Measured properties

As measured, HgS (F-43m, Z = 4, diffraction) is found to have a conventional cell volume of 201 Å³.
As measured, Ca3(BO3)2 (R-3c, hexagonal axes, 66 atoms per cell) is found to have a conventional cell volume of 766.1 Å³.
As measured, Cs2WS4 (Pnma, 28 atoms per cell, 170 K, diffraction) is found to have a conventional cell volume of 929.7 Å³.
As measured, Co3S4 (spinel, Fd-3m, Z = 8) is found to have a conventional cell volume of 834.8 Å³.
PtSe2 (1T, P-3m1, Z = 1) was studied experimentally, and its conventional cell volume equals 61.15 Å³.
BaRuO3 (6H, P63/mmc, 30 atoms per cell, ceramic) was studied experimentally, and its conventional cell volume equals 395.3 Å³.
As measured, MnAs3H4S6N (R3, hexagonal axes, 45 atoms per cell, 93 K, diffraction) is found to have a conventional cell volume of 793.4 Å³.
PuAl2 (Cu2Mg type, Fd-3m, 24 atoms per cell) was studied experimentally, and its conventional cell volume equals 480.2 Å³.
TiTe2 (CdI2 type, P-3m1, 3 atoms per cell) was studied experimentally, and its conventional cell volume equals 80.24 Å³.
Ba2YCu4O8 (Cmmm, 30 atoms per cell, diffraction) was studied experimentally, and its conventional cell volume equals 404 Å³.
As measured, Gd3Sn7 (Cmmm, 20 atoms per cell, diffraction) is found to have a conventional cell volume of 518.2 Å³.
As measured, ZnCu3H6Cl2O6 (R-3m, hexagonal axes, 54 atoms per cell, 130 K, diffraction) is found to have a conventional cell volume of 567.6 Å³.
As measured, CuAlTe2 (chalcopyrite, I-42d, 16 atoms per cell) is found to have a conventional cell volume of 419 Å³.
As measured, WS2 (hexagonal, P63/mmc, 6 atoms per cell) is found to have a conventional cell volume of 106.5 Å³.
C10H16MgO14 (P2/m, Z = 1, 150 K, diffraction) was studied experimentally, and its conventional cell volume equals 374.5 Å³.
As measured, BaBiAu (P63/mmc, Z = 2, diffraction) is found to have a conventional cell volume of 191.1 Å³.
SnP2O7 (K6_1 type, Pa-3, Z = 4) was studied experimentally, and its conventional cell volume equals 512 Å³.
As measured, Rh2CoSb (tetragonal D022 Heusler, I4/mmm, 8 atoms per cell, single crystal, diffraction) is found to have a conventional cell volume of 115.9 Å³.
As measured, RbCl (Fm-3m, Z = 4, 298 K) is found to have a conventional cell volume of 285 Å³.
LaZn2 (Imma, Z = 4, diffraction) was studied experimentally, and its conventional cell volume equals 271.9 Å³.
As measured, HoIr2 (Fd-3m, 24 atoms per cell, diffraction) is found to have a conventional cell volume of 420.2 Å³.
Cs3W2Cl9 (P63/mmc, 28 atoms per cell, diffraction) was studied experimentally, and its conventional cell volume equals 807.1 Å³.
K3B6O10Br (R3m, hexagonal axes, Z = 3, single crystal) was studied experimentally, and its conventional cell volume equals 785 Å³.
As measured, CuTi2S4 (cubic spinel, Fd-3m, Z = 8, powder XRD) is found to have a conventional cell volume of 999.7 Å³.